DFT results

compound; symmetry; case; functional; result; experimental value
Nb2CuC MAX phase; -; Nb-site W, 1-in-16 replacement; DFT-r2SCAN; "unit cell dimension a 3.128 Å; unit-cell edge length c 13.10 Å; avg. dopant–NN distance (3 neighbors) 2.083 Å; relative change in volume per atom -0.592 %"; -
double perovskite Ca3WO6; -; -; optB86b-vdW; "unit cell dimension a 5.521 Å; cell length b 5.817 Å; unit-cell edge length c 9.685 Å; crystallographic angle β 124.44 deg"; a = 5.546, b = 5.809 Å (powder X-ray diffraction, on the paper's own axes)
Mn3P; I-4, no. 82; -; DFT-PBEsol; "unit cell dimension a 8.779 Å; unit-cell edge length c 4.367 Å; crystal density 7.728 g/cm³; nearest-neighbor distance averaged over all atoms 2.234 Å; minimum first-shell coordination distance d_min of Mn 2.216 Å; longest Mn bond length in the first coordination shell 2.793 Å"; a = 9.18, c = 4.61 Å (Fe3P type), density 6.7 g/cm³
Nb2Mn3Ge; R-3m, no. 166; Nb-site Ta, 12.5% Ta-doped; DFT-PBEsol; "unit cell dimension a 4.816 Å; unit-cell edge length c 11.96 Å; avg. dopant–NN distance (16 neighbors) 2.865 Å; relative change in volume per atom -0.058 %"; -
L12 YPd3; Pm-3m; -; MS2; unit cell dimension a 4.075 Å; a = 4.068 Å (diffraction)
Cu2ZnSnO4; C2/m, no. 12; Zn-site Cd, 1-in-4 replacement; DFT-r2SCAN; "unit cell dimension a 11.72 Å; cell length b 3.185 Å; unit-cell edge length c 5.569 Å; avg. dopant–NN distance (6 neighbors) 2.281 Å; relative change in volume per atom 2.888 %"; -
ZrSnS3Se; Cm, no. 8; S-site Br (site 4 of 6), 16.7% Br-doped; r2SCAN+D3(BJ); "unit cell dimension a 25.10 Å; cell length b 3.733 Å; unit-cell edge length c 6.603 Å; avg. dopant–NN distance (3 neighbors) 2.891 Å; relative change in volume per atom 4.040 %"; -
alpha-Sr3(PO4)2; R-3m, no. 166; -; optB88-vdW; "unit cell dimension a 5.407 Å; unit-cell edge length c 19.861 Å"; a = 5.378, c = 19.754 Å (diffraction)
MnFe5PtCo; Amm2, no. 38; pressure: 2.5 GPa; DFT-PBEsol; "unit cell dimension a 2.825 Å; cell length b 8.135 Å; unit-cell edge length c 8.120 Å; crystal density 10.47 g/cm³; nearest-neighbor distance averaged over all atoms 2.430 Å; minimum first-shell coordination distance d_min of Mn 2.408 Å"; -
Ru3FeGa2; P4/mmm, no. 123; -; DFT-PBEsol; "unit cell dimension a 2.959 Å; unit-cell edge length c 8.919 Å"; -
zircon-type ScVO4; I41/amd, no. 141; Sc-site Ir, 1-in-6 replacement; DFT-r2SCAN; "unit cell dimension a 6.735 Å; unit-cell edge length c 6.160 Å; avg. dopant–NN distance (8 neighbors) 2.318 Å; relative change in volume per atom -0.698 %"; -
chalcopyrite LiGaTe2; -; -; HSEsol; "unit cell dimension a 6.304 Å; unit-cell edge length c 11.700 Å"; a = 6.338, c = 11.701 Å (chalcopyrite, 300 K, powder XRD)